DFT results

Compound; Space group; System; experiment; Functional; Average volume per atom [Å^3/atom]
Mg2Zn2S3Se; P3m1; -1% uniaxial strain along [11-20]; -; GGA-PBEsol; 21.6
beta-bismuth oxide; -; -0.5% axial strain in the [110] direction; unstrained Bi2O3 (P-421c): volume 16.91 Å³/atom (diffraction); GGA-PBEsol; 16.7
monoclinic KEuSiS4; P21; -; volume 24.64 Å³/atom (170 K, diffraction); GGA-PBEsol; 24.7
monoclinic Sr2Mo2CP2; C2/m; -1% isotropic strain within the (100) plane; -; GGA-PBEsol; 19.3
monoclinic LaCuZn11; C2/m; -; -; r²SCAN; 15.5
rhombohedral MgHfS3; R-3; -; -; r²SCAN; 20.8
cubic ordered RbTa0.75Nb0.25O3; Im-3m; -; -; vdW-DF2; 14.1
cubic ScHfIrRh; F-43m; -; -; BLYP+SOC; 18.0
tetragonal YAg2Zn2; I4/mmm; -; -; r²SCAN; 19.2
orthorhombic Sr2Mg5Ga3; Amm2; -; -; HSE12s; 25.9
orthorhombic SrCd2InSn; Fmm2; -; -; PET-OMAD-S (machine-learned potential); 26.8
tetragonal MnAl2Ga; P42/mnm; -; -; GGA-PBEsol; 15.9
orthorhombic Cs2Hg3S4; Ibam; -; volume 29.19 Å³/atom (293 K, diffraction); SCAN; 29.9
CaPtBi; F-43m; -; -; r2SCAN+rVV10; 25.3
GaICl; C2/m; -; -; r2SCAN+rVV10; 33.9
rhombohedral Al7P2As3Bi2; R3m; -; -; GGA-PBEsol; 24.4
rhombohedral NiRhTe6; R-3; -; -; r²SCAN; 24.6
trigonal ZrNb3Co8; P3m1; -; -; r²SCAN; 13.2
orthorhombic Ce2O2Cl5; Cmmm; -; -; r²SCAN; 27.1
trigonal ordered Hf1.5Zr0.5BiP; P3m1; -; -; OFR2; 21.0
CsRb5Mg5Br2Cl14; I4mm; -; -; r2SCAN+rVV10; 26.1
tetragonal Cs2ZnPb; P42/m; -; -; HSE; 47.8
rhombohedral CrIr2Pd; R-3m; -; -; r²SCAN; 14.1
ZrCoNiAl; F-43m; -; -; r²SCAN; 14.2